Crystal; Space group; System; Theory; Remark; Result; experiment
C8H4Br6; P21/c; -; r2SCAN+rVV10; -; "hull distance 214 meV/atom; crystal binding energy relative to isolated atoms 4.34 eV per atom; calculated density 3.23 g/cm^3"; -
ordered Mg0.8Hg0.2S; R3m; -; r²SCAN; -; "electron DOS effective mass 0.31 m₀; electron effective density of states (Nc) at 300 K 4.3e+18 cm⁻³; splitting between the lowest and second-lowest conduction bands 1.50 eV; hole eff. mass 1.1 m₀; hole density-of-states effective mass 2.4 m₀; effective density of states in the valence band at 300 K 9.2e+19 cm⁻³"; -
BiReO4(OH)2; P1; -; r2SCAN shifted to the HSE06 gap + SOC; -; "optical absorption edge at 1 μm⁻¹ (direct transitions only) 3.20 eV; calculated absorption onset relative to the band gap 0.02 eV; optical absorption edge at 10 μm⁻¹ (direct transitions only) 3.54 eV; direct optical absorption coefficient α at λ = 589 nm 0.00 per μm; ideal PCE at 0.5 μm absorber thickness (direct transitions only) 2.7 %"; -
NaNbS6; Cc; -; r²SCAN; -; "per-atom electron population of the occupied Nb(4d) states 3.9; per-atom electron population of the occupied S(3p) states 4.3; centroid of the occupied S 3p PDOS (E_VBM = 0) -3.41 eV"; -
Cmcm VB(111) on Fm-3m Cu(111), fit 4; -; -; r2SCAN+rVV10; -; "work of separation 3.43 J/m^2; minimum interfacial distance 2.03 angstrom; junction contact potential -0.312 eV"; -
ZrRh3In2; Cmmm; -; r²SCAN; -; "mean Zr Bader volume 12.6 Å^3; mean Rh Bader volume 19.0 Å^3; mean In Bader volume 15.7 Å^3"; -
SrPbO3; R-3; -; SevenNet-0 (machine-learned potential); -; formation energy per atom -1.8 eV per atom; SrPbO3 (Pnma): formation enthalpy -949.4 kJ/mol (powder, 298.15 K, isoperibol solution calorimetry in 6M HCl)
SiH; P-3m1; -; r2SCAN+rVV10 and r2SCAN; -; "electron Fröhlich coupling constant 0.126; stabilisation energy of the electron polaron 9.2 meV; m*_pol (electron) 0.32 m₀; Fröhlich α (holes) 0.134; E_b (hole polaron) 10 meV"; -
FeIBr5; C2/c; -; r2SCAN+U+rVV10; -; "exfoliation energy (E_exf) 11.3 meV/Å²; exfoliation energy 76 meV/atom; density of states D(E_F) of the free-standing layer 0.20 per eV per atom; monolayer WF 5.93 eV; M_tot (monolayer) 4.83 μB per formula unit"; -
LaNiSn3; Pmn21; -; r²SCAN; -; volume 24 A^3/atom; -
NbNi6Ga; P-6m2; -; SevenNet-l3i5 (machine-learned potential); -; lowest zone-centre optic mode frequency (negative when imaginary) 110.8 cm⁻¹; -
Zr3TiAg2Cu2; I4mm; -; EAM (force field); -; "transverse elastic wave velocity in the polycrystal 2.022 km/s; elastic Debye temperature θ_D 258.7 K"; -
EuGa2Br8; C2/m; -; r2SCAN+rVV10; -; "VBM offset between the two spin channels 3.03 eV; spin splitting between the conduction band edges 0.10 eV"; -
C17H14O6; P-1; -; r2SCAN+rVV10; -; "hull distance 246 meV/atom; crystal binding energy relative to isolated atoms 5.18 eV per atom; calculated density 1.57 g/cm^3"; -
Sr3NiGa3; C2/m; -; r²SCAN; -; worst-axis resistivity scaling figure of merit ρ_0 × λ 73.9 ×10⁻¹⁶ Ω m²; -
titanium dioxide (112) [I41/amd] with a gallium arsenide (110) [F-43m] overlayer; -; -; r2SCAN+rVV10; -; "work of separation 0.295 J/m^2; minimum interfacial distance 1.86 angstrom; interface dipole -0.276 eV"; -
AgZnAlF6; P-31c; -; r²SCAN; -; "effective mass of holes in the a–b plane 8.1 m₀; c-axis hole mass m_h,c 4.6 m₀"; -
Ba3GaO4F; I4/mcm; -; r²SCAN; -; "effective mass of holes in the a–b plane 7.1 m₀; c-axis hole mass m_h,c 2.9 m₀"; -
ScNi4Rh; F-43m; -; r²SCAN; -; "interband contribution to ε_2 at 0.5 eV 92; interband contribution to ε_2 at 0.75 eV 75; interband contribution to ε_2 at 1 eV 56; interband contribution to ε_2 at 1.25 eV 42; interband contribution to ε_2 at 1.5 eV 35; interband contribution to ε_2 at 2 eV 22"; -
2H-WSe2; P63/mmc; F on Se's site; r2SCAN+rVV10 with HSE06 band edges; -; "no. of unpaired e⁻ (charge +1) 0.00; no. of unpaired e⁻ (charge 0) 1; no. of unpaired e⁻ (charge -1) 0.00"; -
KPa(PO4)2; P-3; -; HSE; -; "calculated lowest direct bandgap 4.46 eV; bandgap calculated with spin–orbit coupling (SOC) 4.29 eV; calculated lowest direct energy gap with spin–orbit effects 4.29 eV"; -
ordered Ba0.2Sr0.8Te; C2/m; -; TASK; -; excess of the minimum direct energy gap over E_g (DFT, TASK functional) 0.46 eV; -
CuPt-ordered Ga0.5Al0.5As; -; -; HSEsol; without LO-TO splitting; highest phonon wavenumber at q = 0 (without LO–TO splitting) 372 cm⁻¹; -
YTi2S4I; P4/mmm; -; PET-OMAD-S (machine-learned potential); -; "C44 12.71 GPa; Voigt-Reuss-Hill Poisson ratio ν_VRH 0.301; polycrystalline longitudinal elastic wave velocity v_l 5.125 km/s; transverse elastic wave velocity in the polycrystal 2.732 km/s; elastic Debye temperature θ_D 312.3 K"; -